First-principles data

| Crystal | Space group | Case | measured | Functional | Remark | Total magnetic moment per atom [Bohr magnetons per atom] |
|---|---|---|---|---|---|---|
| AgBr₂Cl | Cm | - | - | DFT-r2SCAN | - | 0.00 |
| CuOsF6 | P-31c | - | - | DFT-r2SCAN | - | 0.38 |
| CrPaTiO6 | P-31c | - | - | r²SCAN+U | - | 0.33 |
| NaPb₂ReO₆ | Pa3̄ | - | - | DFT-r2SCAN | - | 0.00 |
| ErPS₄ | I4₁/amd | - | - | PBEsol+U | - | 0.50 |
| Nb₄Sn | Cmmm | - | - | DFT-r2SCAN | - | 0.00 |
| CuHgGeF₆ | C2 | - | - | DFT-r2SCAN | - | 0.07 |
| Fe₂Pt₃Ni₂ | Cm | - | - | DFT-PBEsol | - | 1.12 |
| MnNbSe4 | P2/m | - | - | r²SCAN+rVV10 | - | 0.65 |
| CuOsO4 | Cmmm | - | - | DFT-r2SCAN | - | 0.00 |
| AgZnCrF₆ | P3̄1c | - | - | r²SCAN+U | - | 0.33 |
| Sm₂B₄O₉ | P1̄ | - | - | DFT-r2SCAN | 4f moments left out | 0.00 |
| MnV₃Se₆ | R3 | - | - | DFT-r2SCAN | - | 1.00 |
| Rb₂ScNpTe₄ | P2/m | - | - | r²SCAN+rVV10 | - | 0.00 |
| Bi₂TeS₂ | Pnma | - | - | DFT-r2SCAN | - | 0.00 |
| MnFeB2 | Amm2 | - | MnFeB2 (alloy, Pnma): saturation moment per atom = 0.6816 μB (magnetometry) | MS-PBEl | - | 1.00 |
| SrLa₂RuO₆ | R3̄ | - | - | DFT-PBEsol | - | 0.20 |
| U2CoC2H | Immm | - | - | DFT-r2SCAN | - | 0.40 |
| Ti₃Cr₅ | Im3̄m | using the V₃Cr₅ cell parameters | - | DFT-r2SCAN | doubtful | 0.60 |
| HgGe₂O₅ | P1̄ | - | - | DFT-r2SCAN | - | 0.00 |
| V3Rh4Cu | Pmma | - | - | DFT-r2SCAN | - | 0.00 |
| BiZr₂O₂ | I4/mmm | - | - | DFT-r2SCAN | - | 0.00 |
| La₂Si₅ | Cmmm | - | - | r²SCAN+rVV10 | - | 0.00 |
| CsGdS₂ | R3̄m | - | - | r²SCAN+rVV10 | - | 0.00 |